Task: estimate the PET-OMAD-S (machine-learned potential) result for Ga3AlP2Sb2 (Cmm2).
Answer: lowest optical phonon at the zone centre (negative if imaginary) 63.08 cm⁻¹, mean linear thermal expansion coefficient at 300 K 4.782 10⁻⁶/K, mean Grüneisen parameter at 300 K 0.569, heat capacity at constant pressure at 300 K 182.40 J/(mol K) and entropy at 298.15 K 254.72 J/(mol K)

Task: estimate the PET-OMAD-S (machine-learned potential) result for BaMg2Sb2 (Fddd).
Answer: lowest optical phonon at the zone centre (negative if imaginary) 43.39 cm⁻¹, mean linear thermal expansion coefficient at 300 K 13.47 10⁻⁶/K, mean Grüneisen parameter at 300 K 1.149, heat capacity at constant pressure at 300 K 120.60 J/(mol K) and entropy at 298.15 K 206.70 J/(mol K)

Task: estimate the PET-OMAD-S (machine-learned potential) result for WC-type niobium nitride (NbN) (external pressure of 7.5 GPa).
Answer: lowest optical phonon at the zone centre (negative if imaginary) 527.0 cm⁻¹, mean linear thermal expansion coefficient at 300 K 5.119 10⁻⁶/K, thermal expansion coefficient across the c axis at 300 K 5.845 10⁻⁶/K, thermal expansion coefficient along the c axis at 300 K 3.667 10⁻⁶/K, mean Grüneisen parameter at 300 K 1.720 and heat capacity at constant pressure at 300 K 37.06 J/(mol K)
When NbN (cubic, Fm-3m) at ambient pressure is measured, the heat capacity is 45 J/(mol K). When NbN (fcc, Fm-3m) at ambient pressure is measured, the linear thermal expansion coefficient is 10.1 10⁻⁶/K. When NbN (phase not stated) at ambient pressure is measured, the linear thermal expansion coefficient is 10.1 10⁻⁶/K (293 to 543 K).

Task: estimate the r2SCAN meta-GGA result for magnesium metasilicate (MgSiO3) (C2/m).
Answer: lowest optical phonon at the zone centre (negative if imaginary) 157.3 cm⁻¹, mean linear thermal expansion coefficient at 300 K 7.919 10⁻⁶/K, mean Grüneisen parameter at 300 K 1.194, heat capacity at constant pressure at 300 K 80.20 J/(mol K) and entropy at 298.15 K 62.30 J/(mol K)
Measurements on MgSiO3 (enstatite, Pbca) find a standard entropy of 66.3 J/(mol K) (298.15 K). Measurements on MgSiO3 (orthorhombic) find a Grüneisen parameter of 0.926 (298 K, from measured expansion, bulk modulus and heat capacity). Measurements on MgSiO3 (phase not stated) find a linear thermal expansion coefficient of 7.8 10⁻⁶/K (ceramic) and a heat capacity of 19.56 cal/(mol K) (298 K).

Task: estimate the GGA-PBEsol result for LaTeF (P4/nmm).
Answer: lowest optical phonon at the zone centre (negative if imaginary) 72.60 cm⁻¹, mean linear thermal expansion coefficient at 300 K 15.82 10⁻⁶/K, thermal expansion coefficient across the c axis at 300 K 16.93 10⁻⁶/K, thermal expansion coefficient along the c axis at 300 K 13.61 10⁻⁶/K, mean Grüneisen parameter at 300 K 2.055 and heat capacity at constant pressure at 300 K 73.56 J/(mol K)

Q: What does GGA-PBEsol give for NbSc2B6 (P6/mmm)?
A: The lowest optical phonon at the zone centre (negative if imaginary) is 277.9 cm⁻¹, the mean linear thermal expansion coefficient at 300 K is 5.126 10⁻⁶/K, the mean Grüneisen parameter at 300 K is 1.329, the heat capacity at constant pressure at 300 K is 140.22 J/(mol K) and the entropy at 298.15 K is 94.59 J/(mol K).

Task: estimate the GGA-PBEsol result for chalcopyrite copper gallium diselenide (CuGaSe2) (external pressure of 2 GPa).
Answer: lowest optical phonon at the zone centre (negative if imaginary) 60.57 cm⁻¹, mean linear thermal expansion coefficient at 300 K 6.057 10⁻⁶/K, mean Grüneisen parameter at 300 K 0.785, heat capacity at constant pressure at 300 K 94.36 J/(mol K) and entropy at 298.15 K 142.76 J/(mol K)
In experiments on CuGaSe2 (chalcopyrite, I-42d) at ambient pressure, the linear thermal expansion coefficient is 5.2 10⁻⁶/K (along c, 300 to 670 K).

Q: What does r2SCAN meta-GGA give for AlGa3P2N2 (Cmm2)?
A: The lowest optical phonon at the zone centre (negative if imaginary) is 128.1 cm⁻¹, the mean linear thermal expansion coefficient at 300 K is 4.923 10⁻⁶/K, the mean Grüneisen parameter at 300 K is 0.857, the heat capacity at constant pressure at 300 K is 159.44 J/(mol K) and the entropy at 298.15 K is 162.72 J/(mol K).

Task: estimate the GGA-PBEsol result for molybdenum phosphide (MoP) (Pnma).
Answer: lowest optical phonon at the zone centre (negative if imaginary) 162.8 cm⁻¹, mean linear thermal expansion coefficient at 300 K 6.398 10⁻⁶/K, mean Grüneisen parameter at 300 K 1.612, heat capacity at constant pressure at 300 K 44.32 J/(mol K) and entropy at 298.15 K 45.34 J/(mol K)

Task: estimate the PET-OMAD-S (machine-learned potential) result for Sc4As3Sb (Cmmm).
Answer: lowest optical phonon at the zone centre (negative if imaginary) 90.00 cm⁻¹, mean linear thermal expansion coefficient at 300 K 11.54 10⁻⁶/K, mean Grüneisen parameter at 300 K 1.511, heat capacity at constant pressure at 300 K 190.08 J/(mol K) and entropy at 298.15 K 250.64 J/(mol K)

Q: What does GGA-PBEsol give for InSc7 (Fm-3m)?
A: The lowest optical phonon at the zone centre (negative if imaginary) is 85.62 cm⁻¹, the mean linear thermal expansion coefficient at 300 K is 10.65 10⁻⁶/K, the mean Grüneisen parameter at 300 K is 1.079, the heat capacity at constant pressure at 300 K is 201.36 J/(mol K) and the entropy at 298.15 K is 291.84 J/(mol K).

Q: What does r2SCAN meta-GGA give for ScZrRu2 (Fm-3m)?
A: The lowest optical phonon at the zone centre (negative if imaginary) is 182.2 cm⁻¹, the mean linear thermal expansion coefficient at 300 K is 7.068 10⁻⁶/K, the mean Grüneisen parameter at 300 K is 1.614, the heat capacity at constant pressure at 300 K is 95.24 J/(mol K) and the entropy at 298.15 K is 120.80 J/(mol K).

Q: What does PET-OMAD-S (machine-learned potential) give for strontium disulfide (SrS2) (I4/mcm)?
A: The lowest optical phonon at the zone centre (negative if imaginary) is 42.17 cm⁻¹, the mean linear thermal expansion coefficient at 300 K is 11.72 10⁻⁶/K, the thermal expansion coefficient across the c axis at 300 K is 9.747 10⁻⁶/K, the thermal expansion coefficient along the c axis at 300 K is 15.68 10⁻⁶/K, the mean Grüneisen parameter at 300 K is 1.083 and the heat capacity at constant pressure at 300 K is 69.84 J/(mol K).

Task: estimate the GGA-PBEsol result for Ir2MoTa (Cmmm).
Answer: lowest optical phonon at the zone centre (negative if imaginary) 86.06 cm⁻¹, mean linear thermal expansion coefficient at 300 K 6.525 10⁻⁶/K, mean Grüneisen parameter at 300 K 2.335, heat capacity at constant pressure at 300 K 98.92 J/(mol K) and entropy at 298.15 K 143.20 J/(mol K)

Task: estimate the r2SCAN meta-GGA result for yttrium orthovanadate (YVO4) (I41/amd).
Answer: lowest optical phonon at the zone centre (negative if imaginary) 92.90 cm⁻¹, mean linear thermal expansion coefficient at 300 K 3.813 10⁻⁶/K, mean Grüneisen parameter at 300 K 0.691, heat capacity at constant pressure at 300 K 110.76 J/(mol K) and entropy at 298.15 K 113.04 J/(mol K)
Measurements on it find a linear thermal expansion coefficient of 7.3 10⁻⁶/K and a heat capacity of 115 J/(mol K) (zircon, 298 K).

Task: estimate the GGA-PBEsol result for Ga3P2Sb (Imm2).
Answer: lowest optical phonon at the zone centre (negative if imaginary) 65.05 cm⁻¹, mean linear thermal expansion coefficient at 300 K 5.657 10⁻⁶/K, mean Grüneisen parameter at 300 K 0.727, heat capacity at constant pressure at 300 K 136.02 J/(mol K) and entropy at 298.15 K 183.36 J/(mol K)

Task: estimate the PET-OMAD-S (machine-learned potential) result for β-cristobalite SiO2 (I-42d).
Answer: lowest optical phonon at the zone centre (negative if imaginary) 129.6 cm⁻¹, mean linear thermal expansion coefficient at 300 K 13.19 10⁻⁶/K, thermal expansion coefficient across the c axis at 300 K 18.25 10⁻⁶/K, thermal expansion coefficient along the c axis at 300 K 3.078 10⁻⁶/K, mean Grüneisen parameter at 300 K 0.496 and heat capacity at constant pressure at 300 K 45.90 J/(mol K)
Measurements on SiO2 (amorphous, fused silica) find a linear thermal expansion coefficient of 0.56 10⁻⁶/K (350 K). Measurements on SiO2 (amorphous, vitreous silica) find a heat capacity of 44.4 J/(mol K) (300 K). Measurements on SiO2 (low quartz, P3121) find a linear thermal expansion coefficient of 14 10⁻⁶/K (along c, 273 to 833 K). Measurements on SiO2 (quartz, P3121) find a linear thermal expansion coefficient of 14 10⁻⁶/K (in the basal plane, 273 to 373 K). Measurements on SiO2 (α, P3121) find a Grüneisen parameter of 0.7 (high-temperature limit, thermal expansion data).

Task: estimate the r2SCAN meta-GGA result for CaSiN2 (I-42d).
Answer: lowest optical phonon at the zone centre (negative if imaginary) 156.9 cm⁻¹, mean linear thermal expansion coefficient at 300 K 7.288 10⁻⁶/K, mean Grüneisen parameter at 300 K 1.324, heat capacity at constant pressure at 300 K 66.64 J/(mol K) and entropy at 298.15 K 60.36 J/(mol K)

Q: What does GGA-PBEsol give for cadmium diarsenide (CdAs2) (Pna21)?
A: The lowest optical phonon at the zone centre (negative if imaginary) is 37.89 cm⁻¹, the mean linear thermal expansion coefficient at 300 K is 6.423 10⁻⁶/K, the mean Grüneisen parameter at 300 K is 0.669, the heat capacity at constant pressure at 300 K is 71.34 J/(mol K) and the entropy at 298.15 K is 116.85 J/(mol K).

Task: estimate the GGA-PBEsol result for Hf2Sn (I4/mmm).
Answer: lowest optical phonon at the zone centre (negative if imaginary) 146.4 cm⁻¹, mean linear thermal expansion coefficient at 300 K 8.439 10⁻⁶/K, thermal expansion coefficient across the c axis at 300 K 6.178 10⁻⁶/K, thermal expansion coefficient along the c axis at 300 K 12.96 10⁻⁶/K, mean Grüneisen parameter at 300 K 1.608 and heat capacity at constant pressure at 300 K 74.64 J/(mol K)

Q: What does GGA-PBEsol give for AuAg (R-3m)?
A: The lowest optical phonon at the zone centre (negative if imaginary) is 74.17 cm⁻¹, the mean linear thermal expansion coefficient at 300 K is 15.22 10⁻⁶/K, the thermal expansion coefficient across the c axis at 300 K is 15.24 10⁻⁶/K, the thermal expansion coefficient along the c axis at 300 K is 15.18 10⁻⁶/K, the mean Grüneisen parameter at 300 K is 2.782 and the heat capacity at constant pressure at 300 K is 50.96 J/(mol K).
Measurements on Au0.5Ag0.5 (alloy, Fm-3m) find a linear thermal expansion coefficient of 16.4 10⁻⁶/K (273 to 373 K, weighing in water at several temperatures).

Q: What does r2SCAN meta-GGA give for CrMoV2 (Fm-3m)?
A: The lowest optical phonon at the zone centre (negative if imaginary) is 242.3 cm⁻¹, the mean linear thermal expansion coefficient at 300 K is 6.821 10⁻⁶/K, the mean Grüneisen parameter at 300 K is 1.660, the heat capacity at constant pressure at 300 K is 93.12 J/(mol K) and the entropy at 298.15 K is 101.44 J/(mol K).

Q: What does PET-OMAD-S (machine-learned potential) give for ruthenium monoboride (RuB) (P63/mmc)?
A: The lowest optical phonon at the zone centre (negative if imaginary) is 136.2 cm⁻¹, the mean linear thermal expansion coefficient at 300 K is 5.105 10⁻⁶/K, the thermal expansion coefficient across the c axis at 300 K is 2.428 10⁻⁶/K, the thermal expansion coefficient along the c axis at 300 K is 10.46 10⁻⁶/K, the mean Grüneisen parameter at 300 K is 1.413 and the heat capacity at constant pressure at 300 K is 38.98 J/(mol K).

Q: What does GGA-PBEsol give for PdTeO4 (C2/c)?
A: The lowest optical phonon at the zone centre (negative if imaginary) is 100.5 cm⁻¹, the mean linear thermal expansion coefficient at 300 K is 6.434 10⁻⁶/K, the mean Grüneisen parameter at 300 K is 0.260, the heat capacity at constant pressure at 300 K is 114.42 J/(mol K) and the entropy at 298.15 K is 124.50 J/(mol K).

Q: What does GGA-PBEsol give for C40 chromium disilicide (CrSi2) (P6222)?
A: The lowest optical phonon at the zone centre (negative if imaginary) is 205.3 cm⁻¹, the mean linear thermal expansion coefficient at 300 K is 7.530 10⁻⁶/K, the thermal expansion coefficient across the c axis at 300 K is 8.126 10⁻⁶/K, the thermal expansion coefficient along the c axis at 300 K is 6.338 10⁻⁶/K, the mean Grüneisen parameter at 300 K is 1.646 and the heat capacity at constant pressure at 300 K is 61.38 J/(mol K).
In the lab, CrSi2 (P6222) shows a linear thermal expansion coefficient of 13 10⁻⁶/K (hexagonal), a linear thermal expansion coefficient of 14.58 10⁻⁶/K (in the basal plane, 295 to 800 K, powder X-ray diffraction), a linear thermal expansion coefficient of 7.51 10⁻⁶/K (along c, 295 to 800 K, powder X-ray diffraction), a Grüneisen parameter of 2 (295 K, approximate) and a heat capacity of 58.8 J/(mol K) (298 K).

Task: estimate the PET-OMAD-S (machine-learned potential) result for cubic NbBaO3.
Answer: lowest optical phonon at the zone centre (negative if imaginary) 130.8 cm⁻¹, mean linear thermal expansion coefficient at 300 K 6.987 10⁻⁶/K, mean Grüneisen parameter at 300 K 1.489, heat capacity at constant pressure at 300 K 103.40 J/(mol K) and entropy at 298.15 K 111.75 J/(mol K)

Q: What does PET-OMAD-S (machine-learned potential) give for ullmannite-type IrSbS?
A: The lowest optical phonon at the zone centre (negative if imaginary) is 97.22 cm⁻¹, the mean linear thermal expansion coefficient at 300 K is 6.505 10⁻⁶/K, the mean Grüneisen parameter at 300 K is 1.411, the heat capacity at constant pressure at 300 K is 68.49 J/(mol K) and the entropy at 298.15 K is 85.71 J/(mol K).

Q: What does r2SCAN meta-GGA give for IrW (P4/mmm)?
A: The lowest optical phonon at the zone centre (negative if imaginary) is 121.5 cm⁻¹, the mean linear thermal expansion coefficient at 300 K is 5.971 10⁻⁶/K, the thermal expansion coefficient across the c axis at 300 K is 5.375 10⁻⁶/K, the thermal expansion coefficient along the c axis at 300 K is 7.163 10⁻⁶/K, the mean Grüneisen parameter at 300 K is 2.407 and the heat capacity at constant pressure at 300 K is 49.12 J/(mol K).

Task: estimate the GGA-PBEsol result for hexagonal potassium antimonide (K3Sb).
Answer: lowest optical phonon at the zone centre (negative if imaginary) 36.95 cm⁻¹, mean linear thermal expansion coefficient at 300 K 30.12 10⁻⁶/K, thermal expansion coefficient across the c axis at 300 K 31.09 10⁻⁶/K, thermal expansion coefficient along the c axis at 300 K 28.18 10⁻⁶/K, mean Grüneisen parameter at 300 K 1.204 and heat capacity at constant pressure at 300 K 101.44 J/(mol K)

Task: estimate the GGA-PBEsol result for high-temperature lanthanum borate (LaBO3).
Answer: lowest optical phonon at the zone centre (negative if imaginary) 83.49 cm⁻¹, mean linear thermal expansion coefficient at 300 K 13.30 10⁻⁶/K, mean Grüneisen parameter at 300 K 1.753, heat capacity at constant pressure at 300 K 86.65 J/(mol K) and entropy at 298.15 K 98.05 J/(mol K)

Task: estimate the GGA-PBEsol result for calcium hydride (CaH2) (Fm-3m).
Answer: lowest optical phonon at the zone centre (negative if imaginary) 695.2 cm⁻¹, mean linear thermal expansion coefficient at 300 K 12.85 10⁻⁶/K, mean Grüneisen parameter at 300 K 1.068, heat capacity at constant pressure at 300 K 39.27 J/(mol K) and entropy at 298.15 K 36.15 J/(mol K)
As measured, CaH2 (Pnma) has a heat capacity of 41 J/(mol K) (298.15 K) and a standard entropy of 42 J/(mol K) (298.15 K).

Task: estimate the GGA-PBEsol result for RuMo (Pmmn).
Answer: lowest optical phonon at the zone centre (negative if imaginary) 79.49 cm⁻¹, mean linear thermal expansion coefficient at 300 K 7.056 10⁻⁶/K, mean Grüneisen parameter at 300 K 2.229, heat capacity at constant pressure at 300 K 49.38 J/(mol K) and entropy at 298.15 K 67.66 J/(mol K)